Crystal	Space group	Case	Functional	Remark	Result	expt.
amorphous Nb$_{0.2857}$O$_{0.7143}$	-	Pb replacing Nb ($\mathrm{Pb_{Nb}}$)	HSE	this method failed its lab check; a learned potential made the glass	SD of the (0/-1) level above E$_{V}$ over sites 0.53 eV; SD of the (-1/-2) level above E$_{V}$ over sites 0.33 eV; SD of the (-2/-3) level above E$_{V}$ over sites 0.34 eV; SD of the (-1/-3) level above E$_{V}$ over sites 0.33 eV; SD of the (0/-3) level above E$_{V}$ over sites 0.13 eV	-
Cu1 F6 Fr1 Ni1	Imma	-	r2SCAN+U	-	average Fr Bader charge 0.96 e; average Cu Bader charge 1.73 e; average Ni Bader charge 1.56 e; average F Bader charge -0.71 e	-
C34H30N4S2	P-1	-	r2SCAN+rVV10	-	average volume of carbon atoms by Bader partitioning 9.5 Å^3; average volume of hydrogen atoms by Bader partitioning 6.7 Å^3; average volume of nitrogen atoms by Bader partitioning 21.9 Å^3; average volume of sulfur atoms by Bader partitioning 23.5 Å^3	-
Fe$_{0.75}$In$_{0.25}$PO$_{4}$	Cmcm	randomly mixed alloy	HSE	-	theoretical E$_{gap}$ 3.4 eV	-
Ba2YNbO6	Fm-3m	-	r²SCAN	-	G-modulus 85 GPa; Young modulus 214 GPa	Young's modulus 217 GPa (nanoindentation)
Al17 N3 O21	P1	valence-band holes	r2SCAN + spin-orbit coupling	The holes are so heavy that they may hop rather than move in bands, which the calculation assumes	Seebeck coefficient α for a doping density of 1e+18/cm³ at 900 K 812 uV/K; Seebeck coefficient α for a doping density of 1e+19/cm³ at 900 K 614 uV/K; Seebeck coefficient α for a doping density of 1e+20/cm³ at 900 K 416 uV/K; Seebeck coefficient α for a doping density of 1e+21/cm³ at 900 K 218 uV/K	-
La3 O3 S1	R$\bar{3}$	-	r²SCAN	-	conduction-band effective mass 1.10 m0	-
amorphous Si$_{0.6}$Mg$_{0.4}$O$_{x}$N$_{y}$ (N/(N+O) = 0.46)	-	-	r2SCAN+rVV10	a learned potential made the glass	harmonic phonon specific heat at 100 K 0.232 J/(g K); harmonic phonon specific heat at 150 K 0.403 J/(g K); harmonic phonon specific heat at 200 K 0.551 J/(g K); harmonic phonon specific heat at 250 K 0.672 J/(g K); harmonic phonon specific heat at 300 K 0.771 J/(g K); harmonic phonon specific heat at 400 K 0.914 J/(g K)	-
As1 Cu1 Fr2 S4	P$\bar{1}$	-	r2SCAN+rVV10	-	average Fr Bader charge 0.82 e; average Cu Bader charge 0.53 e; average As Bader charge 1.16 e; average S Bader charge -0.83 e	-
Nb1 O8 P2 Sr1	C2/m	-	r2SCAN+D3(BJ)-ATM	-	density of electronic states g(E) within roughly 0.4 eV on either side of the Fermi level 0.370 states/eV per atom	-
stannite-type CZGeS	-	-	r²SCAN	-	density of states effective mass for electrons 0.19 m0; N$_{c}$ at 300 K 2e+18 cm⁻³; ΔE to next CB 1.29 eV; hole mass 0.78 m0; m*$_{DOS}$,h 1.5 m0; effective density of states in the valence band at 300 K 4.8e+19 cm⁻³	-
I1 O8 Rb1 Se2	C2/m	-	r²SCAN	-	electric field gradient (EFG) V$_{zz}$ at rubidium nuclei 4.33 ×10²¹ V/m²; quadrupole asymmetry parameter for rubidium 0.26; Rb NQCC (absolute value) 14.0 MHz; highest NQR transition frequency for Rb 7.07 MHz; electric field gradient (EFG) V$_{zz}$ at selenium nuclei -10.9 ×10²¹ V/m²; quadrupole asymmetry parameter for selenium 0.41	-
MgAl2H8	P-3m1	-	GW (G0W0 from r2SCAN)	-	theoretical E$_{gap}$ 7.7 eV	-
Cr1 F6 Tl1 Zn1	P312	-	r2SCAN+U	-	electric field gradient (EFG) V$_{zz}$ at chromium nuclei 0.55 ×10²¹ V/m²; quadrupole asymmetry parameter for chromium 0.00; Cr NQCC (absolute value) 2.01 MHz; highest NQR transition frequency for Cr 1.00 MHz; electric field gradient (EFG) V$_{zz}$ at fluorine nuclei -6.97 ×10²¹ V/m²; quadrupole asymmetry parameter for fluorine 0.90	-
wurtz-kesterite Ag$_{2}$FeSiS$_{4}$	-	-	r²SCAN	-	conduction-band effective mass 5.90 m0	-
Cd1 Cu1 O6 Se2	P2$_{1}$/c	-	r2SCAN+rVV10	-	Cu spin moment 0.68 μB	-
Ag1 Bi1 Fr2	Cmcm	-	r2SCAN+rVV10	-	average volume of francium atoms by Bader partitioning 46.1 Å^3; average volume of silver atoms by Bader partitioning 34.3 Å^3; average volume of bismuth atoms by Bader partitioning 50.9 Å^3	-
PrAuSn	P63mc	-	r²SCAN	-	density of states at the Fermi energy including spin-orbit interaction 0.15 per eV per atom	-
N6 Ta3 Y1	P2$_{1}$/m	valence-band holes	HSE06 + spin-orbit coupling	-	maximum power factor divided by relaxation time at 300 K 6.6 ×10¹⁰ W/(m K² s); maximum power factor divided by relaxation time at 600 K 18 ×10¹⁰ W/(m K² s); maximum power factor divided by relaxation time at 900 K 28 ×10¹⁰ W/(m K² s)	-
2L-Zr$_{5}$As$_{2}$Te$_{4}$	-	-	r2SCAN+rVV10	-	normal stiffness per unit area 44.0 GPa/nm; interfacial shear stiffness 16.8 GPa/nm; z$_{min}$(upper-layer nuclei) − z$_{max}$(lower-layer nuclei) 3.264 Å	-
Cr2 O8 Pa1 Zn1	F222	-	r2SCAN+U	-	number of electrons in occupied 3d states per Zn atom 10; occupied Zn 3d band center relative to the valence band maximum -6.14 eV; number of electrons in occupied 3d states per Cr atom 3.9; occupied Cr 3d band center relative to the valence band maximum -4.32 eV; number of electrons in occupied 6d states per Pa atom 1.6; occupied Pa 6d band center relative to the valence band maximum -5.00 eV	-
Mo1 Na1 O3	Pnma	(011)-oriented surface	r²SCAN	-	surface energy γ 1.2 J m⁻²	-
amorphous Ge37Sb24Se39	-	-	r2SCAN+rVV10	a learned potential made the glass	material density 5.177 g/cc; Young modulus 33.4 GPa; average coordination number 3.03; average bond length 2.576 Å; energy of formation from the elements -0.0484 eV per atom	-
Mg1 O3 Zn2	Cmc2$_{1}$	temperature: 300	Boltzmann equation in PET-MAD, on a structure that the potential relaxed and DFT didn't	-	direction-averaged lattice thermal conductivity at 300 K from the phonon BTE with a machine-learning interatomic potential 26.31 W/m-K; phonon thermal conductivity in the direction of highest conductivity at 300 K from Boltzmann transport calculations with an ML potential 30.45 W/m-K; lattice contribution to the thermal conductivity at 300 K, minimized over direction (Boltzmann equation, ML interatomic potential) 23.12 W/m-K; lattice thermal conductivity anisotropy ratio κ$_{max}$/κ$_{min}$ at 300 K (BTE, machine-learned potential) 1.32; average isotopically pure lattice thermal conductivity at 300 K (BTE, machine-learning potential) 28.19 W/m-K; mean relative phonon linewidth at 300 K (BTE, machine-learning potential) 0.94 %	-
H4 Li1 Ta1	P4/mmm	-	r²SCAN	-	tantalum 5d density of states at the Fermi energy per eV per tantalum atom 0.27; hydrogen 1s density of states at the Fermi energy per eV per hydrogen atom 0.014	-
La3 O1 Sn1	Imm2	-	r2SCAN+rVV10	-	average La Bader charge 1.10 e; average Sn Bader charge -1.88 e; average O Bader charge -1.43 e	-
bismuth thiochloride	P3m1	lattice fixed to that of BiSBr	DFT-LDA	-	wavenumber of the lowest-lying optical phonon at the Brillouin zone centre (negative if imaginary) 107.2 cm^-1	-
YNi5P3	Cmcm	-	r²SCAN	-	CIELAB lightness L* 77; CIELAB red-green coordinate a* -3; CIE 1976 b* coordinate 9; C*$_{ab}$ 9	-
As4 Be1 Cd1 Si2	I$\bar{4}$	-	r2SCAN + spin-orbit coupling	-	S (undoped, τ ∝ 1/DOS, 900 K) 151 uV/K	-
cubic trisodium antimonide	-	-	r2SCAN + spin-orbit coupling	The undoped crystal's own electrons and holes change the coefficient by 10 μV/K or more up to 10¹⁸ per cm³ at 900 K, and the second set's often at heavier doping and lower temperature too. Those values hang on the gap, and on giving electrons and holes the same relaxation time. r2SCAN usually makes a gap too narrow. HSE06 gives these bands a gap of 0.96 eV	relaxation-time-normalized electrical conductivity of the undoped crystal at 600 K 0.00043 ×10¹⁸ per Ω m s; relaxation-time-normalized electrical conductivity of the undoped crystal at 900 K 0.023 ×10¹⁸ per Ω m s	-
Mo1 Se6 V1 W1	P3m1	-	r2SCAN+rVV10	-	enthalpy of formation -0.7 eV per atom	-
Ag2 Hg1 S2 Sn1 Te2	C2	Sr replacing Ag ($\mathrm{Sr_{Ag}}$)	r2SCAN+rVV10 with HSE06 band edges	-	(+/0) thermodynamic transition level above the valence band edge 0.65 eV; (+/0) thermodynamic transition level below the conduction band edge 0.01 eV	-